Mg<sub>2</sub>Cd<sub>3</sub>HgSe<sub>6</sub> (P3m1) / HISS+SOC / computed lowest direct band-gap energy E<sub>dir</sub>: 1.518 eV
Al<sub>2</sub>BPAs<sub>2</sub> (P3m1), at a pressure of 3 GPa / revM11 / computed lowest direct band-gap energy E<sub>dir</sub>: 5.640 eV
trigonal AgC<sub>2</sub>N<sub>3</sub>, under +6.75% shear between [0001] and [11-20] / HSE06 / computed lowest direct band-gap energy E<sub>dir</sub>: 4.570 eV
Sr2Mn2OTe2F2 (I4/mmm), -0.5% uniaxial strain along [110] / EV93 / computed lowest direct band-gap energy E<sub>dir</sub>: 0.791 eV
HgCl<sub>2</sub> (Pnma), +4.5% biaxial (100) strain at constant perpendicular cell length / GW (G₀W₀@PBE) / computed lowest direct band-gap energy E<sub>dir</sub>: 5.467 eV; vs measured: unstrained HgCl2 (Pnma): optical gap 4.45 eV (300 K, optical absorption edge)
C<sub>2</sub>H<sub>9</sub>N<sub>4</sub>Te<sub>4</sub>P (Cc) / r2SCAN+D3(BJ) / computed lowest direct band-gap energy E<sub>dir</sub>: 1.443 eV
LiLa<sub>2</sub>AuO<sub>2</sub>Se<sub>2</sub> (P-4m2), (001)-plane biaxial strain: +2.4% / TM / computed lowest direct band-gap energy E<sub>dir</sub>: 1.382 eV
Ga<sub>3</sub>NAs<sub>2</sub> (I-4m2) / r2SCAN0 / computed lowest direct band-gap energy E<sub>dir</sub>: 1.088 eV
Ag<sub>2</sub>SnTe<sub>3</sub> (Cmc2<sub>1</sub>), (110) facet, 6.7 Å slab / HSE06 / computed lowest direct band-gap energy E<sub>dir</sub>: 1.789 eV
Mg2Cd3S5 (R3m) / LDA / computed lowest direct band-gap energy E<sub>dir</sub>: 1.577 eV
C6H4BrNO (P21), at 2 GPa / HSE06+D3(BJ) / computed lowest direct band-gap energy E<sub>dir</sub>: 2.383 eV
InAlTe<sub>3</sub> (Cmc2<sub>1</sub>) / BEEF-vdW / computed lowest direct band-gap energy E<sub>dir</sub>: 0.563 eV
Al<sub>6</sub>PAs<sub>2</sub>Sb<sub>3</sub> (P3m1) / HSE06 / computed lowest direct band-gap energy E<sub>dir</sub>: 1.142 eV / harmonic average of the effective mass of holes over crystal directions: 0.274 m₀
CaZnP (C2/m), +3% [010] uniaxial strain, lateral dimensions fixed / evGW0@r2SCAN / computed lowest direct band-gap energy E<sub>dir</sub>: 1.520 eV
K<sub>2</sub>LiGaF<sub>6</sub> (Fm-3m) / HSE06 / computed lowest direct band-gap energy E<sub>dir</sub>: 8.961 eV
Cd<sub>3</sub>HgS<sub>2</sub>Te<sub>2</sub> (Pmm2) / PBE0 / computed lowest direct band-gap energy E<sub>dir</sub>: 1.721 eV